Calculated properties

Calculations on LiMg6Ga2AlTe9 (space group P2/c) with r2SCAN+rVV10 yield a volume of 32 Å3/atom. Calculations on GdPSeS₃ (space group P2₁/m, #11) with r2SCAN+rVV10 (remark: Some of its fitted couplings may be false, so none of these values can be relied on) yield a Weiss constant θ of -1.3 K. With SevenNet-l3i5 (machine-learned potential), we obtain for YMoSi (space group P4/nmm, #129) a volume of 20 Å3/atom. Calculations on PbZrO3 (space group Pbam) (+1% biaxial strain in the (001) plane) with PET-OMat-S (machine-learned potential) yield a strain energy of 1.833 meV per atom and a direction-averaged in-plane stress σip (positive for tension) of 1.927 GPa. With r2SCAN with HSE06 band edges, we obtain for the O vacancy (VO) in Na₂MgSi₅O₁₂ (space group P2/c, #13) (Wyckoff position 4g (0.32, 0.02, 0.62)) a no-phonon line energy for hole trapping by the defect in charge state -1 of 6.17 eV, a lattice reorganization energy λ (h⁺ capture, initial q = -1) of 1.45 eV, an average vibrational quantum for hole capture by a center of charge -1 of 76 meV, a lower bound to the Huang-Rhys S factor for hole capture at a centre in charge state -1 of 18.9, a ΔEb (classical, nonradiative hole capture, q = -1) of 3.86 eV and a luminescence peak if a centre of charge -1 captures a hole radiatively of 4.73 eV. With HSE06+D3(BJ), we obtain for Hf2SSe3 (space group Pm) a computed lowest direct bandgap of 1.441 eV. In the lab, Hf2SSe3 (alloy, P-3m1) shows a band gap of 1.35 eV (300 K, optical absorption edge). With r2SCAN+rVV10, we obtain for Bi₉Sb (space group Cm, #8) a worst-axis ρ0λ of 123 ×10⁻¹⁶ Ω m². With r2SCAN+rVV10, we obtain for RhPS4 (space group P-1) a band gap pressure coefficient of -59.2 meV/GPa, a computed slope of Eg versus the natural logarithm of volume of 0.93 eV, a computed V(∂Eg^dir/∂V) of 0.72 eV and a K of 15.7 GPa. With r2SCAN+rVV10, we obtain for HgBi2 (space group P-3m1) (remark: without LO-TO splitting) a highest phonon wavenumber at q = 0 (without LO–TO splitting) of 100 cm-1. Calculations on TiRhIr2Al4 (space group R-3m) with r2SCAN yield an electric field gradient Vzz at Ti of -0.67 ×10²¹ V/m², a titanium electric field gradient (EFG) asymmetry parameter of 0.67, a modulus of the titanium nuclear quadrupole coupling e²Qq/h of 4.01 MHz, a highest nuclear quadrupole resonance frequency of titanium of 0.818 MHz, an electric field gradient Vzz at Rh of 4.02 ×10²¹ V/m² and a rhodium electric field gradient (EFG) asymmetry parameter of 0.22. Calculations on YRuIr (space group Imma) with r2SCAN yield a cohesive energy per atom with spin-orbit coupling (SOC) of 6.13 eV/atom. With r2SCAN, we obtain for RhPdCu₆ (space group P4/mmm, #123) a real relative permittivity (n² − k²) at 633 nm of -8.9 and an imaginary permittivity ε″ at 633 nm of 19. Calculations on InTi2(PO4)3 (space group R-3c) with r2SCAN with spin–orbit coupling yield a SOC-induced valence-band spin splitting of 0.00 meV, a valence-band spin-splitting coefficient α of 0.00 eV Å, a spin-splitting energy ΔE (CB) of 0.00 meV and a conduction-band spin-splitting coefficient α of 0.00 eV Å. Calculations on Ni₃VTe₂S₂ (space group Cmm2, #35) with r2SCAN yield a density of states at the Fermi level of 0.68 per eV per atom. Calculations on HfMoTe4 (space group P2) with vdW-DF yield a D(E) averaged from about 0.4 eV below to about 0.4 eV above EF of 0.742 states/eV per atom. Calculations on Fm-3m Cu(110) on Cmc21 BaZnF4(010) with r2SCAN+rVV10 yield a minimum atom–atom distance between film and substrate of 2.14 Å and an interface dipole of 0.981 eV.